First-principles data

Experiment gives C14H10N4O4 (P-1) at ambient pressure a volume of 10.53 Å³/atom (298 K, diffraction).
Q: What does rVV10 give for triclinic C₁₄H₁₀N₄O₄ (space group P1̄) (P = 1 GPa)?
A: The volume per atom is 9.5 Å³/atom.

Q: What does HSE06 hybrid DFT give for monoclinic Li₂Te₄ThZn (space group P2/m)?
A: The minimum optical phonon frequency ω_min at the Γ point (imaginary modes negative) is -60.43 cm-1.

Task: estimate the r²SCAN with HSE06 band edges result for Er substituting for Y in monoclinic O₆SbSr₂Y (space group P2₁/c) (at the chemical potential limit most favorable to the defect) (remark: further charges may be stable).
Answer: E_f(q = 0, EF = E_VBM) 0.09 eV

Q: What does revPBE give for chalcopyrite zinc tin diarsenide?
A: The single-crystal elastic constant C33 is 77.4 GPa, the single-crystal elastic constant C44 is 38.5 GPa and the single-crystal elastic constant C66 is 38.4 GPa.

Q: What does r²SCAN+U give for tetragonal Ba₅Mn₄Nd₈O₂₁ (space group I4/m)?
A: The mean on-site interatomic force constant (IFC) for Ba is 77 N/m, the mean on-site interatomic force constant (IFC) for Nd is 240 N/m, the mean on-site interatomic force constant (IFC) for Mn is 176 N/m and the mean on-site interatomic force constant (IFC) for O is 124 N/m.

Q: What does rev-vdW-DF2 give for trigonal Bi₃Sb₂ScSe₉ (space group P3m1)?
A: The enthalpy of formation is -0.55 eV/atom.

Task: estimate the r2SCAN meta-GGA result for hexagonal AlNi₂Y (space group P6₃/mmc).
Answer: density of states at the Fermi energy 0.52 per eV per atom

Q: What does GGA-PBEsol give for orthorhombic TaW₃ (space group Immm) (-1% (001) biaxial strain)?
A: The volume per atom is 15.9 Å³/atom.